DFT results

Formula, Symmetry, System, lab value, Theory, Remark, Result
Ag2MgCa, Fm-3m, -, -, DFT-PBE, -, net spin moment 0.0 μB/atom
Pt2HfS6, P-31m, "2D slab, 2-layer", -, SevenNet-0+D3(BJ) (machine-learned potential), -, cleavage energy 0.5 J m⁻²
Ag2Se, R-3, -, Ag2Se (P212121): band gap = 0.2 eV (polycrystal), DFT-HSE06, -, calculated direct gap E_g^dir 1.14 eV
Nb3TaTi2, P4mm, -, -, DFT-PBE, -, density 8.61 g/cc; ΔE vs. competing phases 36 meV atom⁻¹; energy of cohesion 6.57 eV per atom; Fermi-level density of states 1.87 per eV per atom
double perovskite MoMgBa2O6, -, -, "band gap = 2.7 eV (powder, diffuse reflectance)", DFT-HSE06, -, calculated direct gap E_g^dir 3.62 eV; density 6.19 g/cc
gamma-FeLiO2, -, -, -, "a learned potential, quasi-harmonic to first order, on a structure that the potential relaxed and DFT didn't", -, "α_L (directional avg., 300 K, ML potential) 14.6 ×10⁻⁶ K⁻¹; average Grüneisen parameter at 300 K from a machine-learning potential 1.57; (∂P/∂T)_V at 300 K from a machine-learned interatomic potential 5.64 MPa/K; α_a(300 K) from a machine-learned interatomic potential 6.4 ×10⁻⁶ K⁻¹; coefficient of thermal expansion in the b direction at 300 K calculated with a machine learning interatomic potential 6.4 ×10⁻⁶ K⁻¹; thermal expansion coefficient along the c axis at 300 K from a machine-learned potential 30.9 ×10⁻⁶ K⁻¹"
K3Mo2Cl12, P2, -, -, r²SCAN+U+rVV10, -, average volume per atom 27 Å3/atom
Cu2KTe2, I4/mmm, -, -, DFT-r2SCAN, -, "electron-phonon resistivity at 300 K along the direction of highest conductivity 25.19 μΩ·cm; ratio of the resistivity along the least conductive direction to that along the most conductive 17.23; r2SCAN electron-phonon resistivity at 77 K in the Ziman approximation 7.94 μΩ·cm; r2SCAN phonon-limited TCR at 300 K 0.343 % per K; electron transport lifetime τ_tr at 300 K (Drude model, r2SCAN) 13.5 fs; plasma energy ħω_p (r2SCAN) 3.14 eV"
Sn3GaZr5, P63/mcm, -, volume = 21.21 Å³/atom (diffraction), DFT-r2SCAN, -, average volume per atom 21 Å3/atom
rutile-type RhO2, -, -, density = 7.2 g/cm³, DFT-PBEsol, -, density 7.30 g/cc; Fermi-level density of states 0.58 per eV per atom
IrOsSc2, Fm-3m, -, -, DFT-r2SCAN, -, density 11.92 g/cc; energy of cohesion 6.60 eV per atom; Fermi-level density of states 0.47 per eV per atom
NaCa2MgPd2Cd4, P4/mbm, -, -, "r²SCAN, for the best-conducting or the mean polarisation", -, energy of the first plasmon for the polarisation of highest conductivity or averaged over polarisations 8.39 eV
MgCsF3, Pm-3m, -, -, vdW-DF-C09, -, average volume per atom 15 Å3/atom
hawleyite (CdS), -, -, CdS (P63mc): static permittivity = 9.1, PBE+D3(BJ), doubtful, static k value 10
RuBr2F, Immm, -, -, DFT-r2SCAN, -, smallest eigenvalue of the plasma frequency tensor 0.43 eV; solar absorptivity of a planar surface 77 %; plasmonic FOM (−Re ε/Im ε) at 1550 nm 0.00; reflectivity at 1550 nm 38 %; reflectance difference between polarizations at 1550 nm 63 points
LiSbTe2, R-3m, -, -, DFT (LDA), -, E_f -0.4 eV per atom
ZrSeS, P-3m1, -, -, r²SCAN+rVV10, -, average volume per atom 24 Å3/atom
rutile NiF2, P42/mnm, -, "density = 4.7 g/cm³ (tetragonal), cohesive energy = 4.26 eV per atom (heats of formation)", DFT-r2SCAN, -, density 4.84 g/cc; ΔE vs. competing phases -521 meV atom⁻¹; energy of cohesion 4.39 eV per atom
Si2GeSn, Pmm2, +1.5% biaxial strain in the (001) plane, -, GFN1-xTB (tight binding), -, softest optical mode frequency at q = 0 (negative if unstable) 60.72 cm-1
Mo2ZnLi2N4, P63mc, temperature: 300, -, DFT-r2SCAN, -, "κ_L,c(300 K) from DFT (r2SCAN) + phonon BTE 1.70 W/m·K"
NiHf2, I4/mcm, -, -, DFT-r2SCAN, -, DOS within ~0.2 eV of E_F 0.809 states/eV per atom
anyuiite (Pb2Au), -, -, superconducting temperature = 3.15 K, isotropic Eliashberg theory in PBEsol, -, superconducting T_c within the isotropic approximation to Eliashberg theory 1.0 K
AlSiTe3, P-31m, -, -, DFT-HSE06, -, calculated band-gap energy 1.7 eV
FrCl3, R-3m, -, -, r²SCAN+rVV10, -, net spin moment 0.0 μB/atom